Simulation summary

ordered MnAs0.5Sb0.5(11-20) surface (No. 187), 7.5 Å film
functional: r2SCAN
electronic DOS in a window of about ±0.2 eV centered on the Fermi energy: 0.471 states/eV per atom
spin polarization near the Fermi level: 30.75 %
highest spin magnetic moment among all atomic sites: 4.034 μ_B

Ba2LuO6U (No. 87)
functional: r2SCAN+U
effective mass of electrons: 4.00 m_0

Ca3Sb2 (No. 164)
functional: r2SCAN+rVV10
electron effective mass m_n* (density of states): 1.1 m_0
effective conduction band density of states (300 K): 3e+19 per cm³
E_CB2 − E_CB1: 0.83 eV
effective mass of a hole (m*_h): 0.42 m_0
hole DOS mass m_dh: 0.58 m_0
effective DOS N_v (T = 300 K): 1.1e+19 per cm³

HgS3Zn2 (No. 43)
functional: r2SCAN
second-order elastic constant C11: 114 GPa
second-order elastic constant C12: 38.5 GPa
second-order elastic constant C13: 60.4 GPa
second-order elastic constant C22: 117 GPa
second-order elastic constant C23: 60.5 GPa
second-order elastic constant C33: 91.1 GPa

AlCa6Si2 (No. 71)
functional: r2SCAN
electron count per formula unit in the interstitial region: 0.56

Ga2In2Se3Te (No. 8), +2% biaxial strain in the (100) plane
functional: SevenNet-0+D3(BJ) (machine-learned potential)
E(ε) − E(0): 5.332 meV atom⁻¹
average in-plane stress (tensile positive): 1.431 GPa

PbAg2AlSe4 (I222)
functional: r2SCAN-L
formation enthalpy: -0.5 eV per atom

CrLi4O6Rh (No. 1)
functional: r2SCAN+U
formation enthalpy: -1.9 eV per atom

Cd2MgS3 (No. 36)
functional: r2SCAN
r2SCAN band gap before spin-orbit correction: 2.41 eV

Na2ZnGe2S6 (Cc), on the r2SCAN structure
functional: G0W0@r2SCAN
calculated minimum direct band gap: 4.18 eV
experimental value: band gap 3.25 eV

ZrIrPtIn (I-4m2)
functional: r2SCAN
plasma frequency: 2.08 eV
rms electron group velocity at E_F: 5.21 ×10⁵ m/s
ρ·λ: 62.1 ×10⁻¹⁶ Ω m²
minimum plasma energy ħω_p: 1.78 eV
largest principal plasma frequency: 2.57 eV
product of resistivity and electron mean free path along the most favourable axis: 43.2 ×10⁻¹⁶ Ω m²

O5PdSr2Zn (No. 36), v_O defect, site 4a at 0 0.36 0.68, in equilibrium with the phases into which the crystal would decompose
functional: r2SCAN with HSE06 band edges
formation energy (charge +1, Fermi level at VBM): 0.72 eV
formation energy (charge 0, Fermi level at VBM): 1.82 eV

AuZr (No. 129)
functional: r2SCAN
formation enthalpy: -0.6 eV per atom

film of Hf3Si2(100) on Ga2AsP(001) [zincblende (100)]
functional: r2SCAN+rVV10
shortest distance across the interface: 2.30 angstrom
dipole potential step across the interface: -0.91 eV

Nb4GaC2 (Cmcm), dilute Si solute
functional: r2SCAN
dissolution energy of silicon: -1.03 eV
solution energy of Si at the solubility limit: 0.13 eV
change in supercell volume due to one Si atom: -2.0 Å^3

Bi2FeO6Tl (No. 14)
functional: r2SCAN+U
magnetic moment: 0.0 Bohr magnetons per atom

Ba3CoTa2O9 (P-3m1)
functional: r2SCAN+U
average Bader charge of Ba: 1.59 e
average Bader charge of Co: 1.44 e
average Bader charge of Ta: 2.94 e
average Bader charge of O: -1.35 e

CuLa2O5Y (No. 11)
functional: r2SCAN
formation enthalpy: -3.2 eV per atom

As2CrCuSr (No. 119)
functional: r2SCAN
imaginary part of the interband dielectric function at 0.5 eV: 20
imaginary part of the interband dielectric function at 0.75 eV: 19
imaginary part of the interband dielectric function at 1 eV: 8.6
imaginary part of the interband dielectric function at 1.25 eV: 7.0
imaginary part of the interband dielectric function at 1.5 eV: 4.3
imaginary part of the interband dielectric function at 2 eV: 7.7

F5LiSn2 (No. 9)
functional: r2SCAN shifted to the HSE06 gap
photon energy at which the direct absorption coefficient reaches 1 μm⁻¹: 4.64 eV
calculated absorption onset energy minus bandgap: 0.45 eV
photon energy at which the direct absorption coefficient reaches 10 μm⁻¹: 4.84 eV
589 nm absorption coefficient due to k-conserving transitions: 0.00 per μm
photovoltaic efficiency limit of a 0.5 μm film from direct optical transitions: 0.0 %

Ag2GaBO4 (I-4)
functional: derived from AMSET without the carriers' screening of phonons (r2SCAN's bands fitted to HSE06's, with spin-orbit coupling), and from the phonons' Boltzmann equation (r2SCAN)
n-type zT_max at 600 K with κ_lat extrapolated from 300 K: 0.156

B12Sc(210) surface (No. 225)
functional: r2SCAN+rVV10
γ_surf: 3.0 J/m2

Bi2O2Se (I4/mmm), +1.5% uniaxial strain along [001]
functional: DD-RSH-CAM
calculated min. direct gap: 2.157 eV

F6GeNi (No. 163), at 300 K
functional: r2SCAN+U
lattice thermal conductivity along the a axis within a single 100 nm grain: 5.2 W m-1 K-1
intragranular κ_lat along the b axis (grain size 100 nm): 5.2 W m-1 K-1
κ_L ∥ c (within one 100 nm grain): 7.4 W m-1 K-1

Cu4Sc3 (No. 139)
functional: HSE03
average volume per atom: 17 A^3/atom

Ge2Sn(110) surface (No. 74), 11.9 Å film, hydrogen-capped
functional: optB88-vdW
surface IP: 4.8 eV

NbSi2–Ge(111) interface
functional: r2SCAN
areal energy density of the interface: 1.87 J/m2

Ni13Pt3Sc6Si7 (No. 160)
functional: r2SCAN
remark: the magnetic order is undecided
magnetic moment: 0.0 Bohr magnetons per atom

CoNNi2Ti (No. 123)
functional: MACE-MPA-0 (machine-learned potential)
shear modulus (VRH average): 65.94 GPa
E_VRH: 176.0 GPa
C11: 323.8 GPa
C12: 85.31 GPa
C13: 130.9 GPa
C33: 252.4 GPa

AmKSe4 (No. 125), at 300 K
functional: r2SCAN+rVV10
remark: metallic, and in good metals electrons carry most of the heat; the lattice part leaves out scattering by electrons, so may be too high
lattice thermal conductivity along the a axis within a single 100 nm grain: 1.8 W m-1 K-1
intragranular κ_lat along the b axis (grain size 100 nm): 1.8 W m-1 K-1
κ_L ∥ c (within one 100 nm grain): 0.61 W m-1 K-1

In (No. 166)
functional: r2SCAN
average volume per atom: 26 A^3/atom
experimental value: In (I4/mmm): volume 25.49 Å³/atom (diffraction)

Co3Pd2Ga8 (Cmmm)
functional: r2SCAN
ρ × λ (worst axis): 33.5 ×10⁻¹⁶ Ω m²
spin polarization P of the electric current: -1 %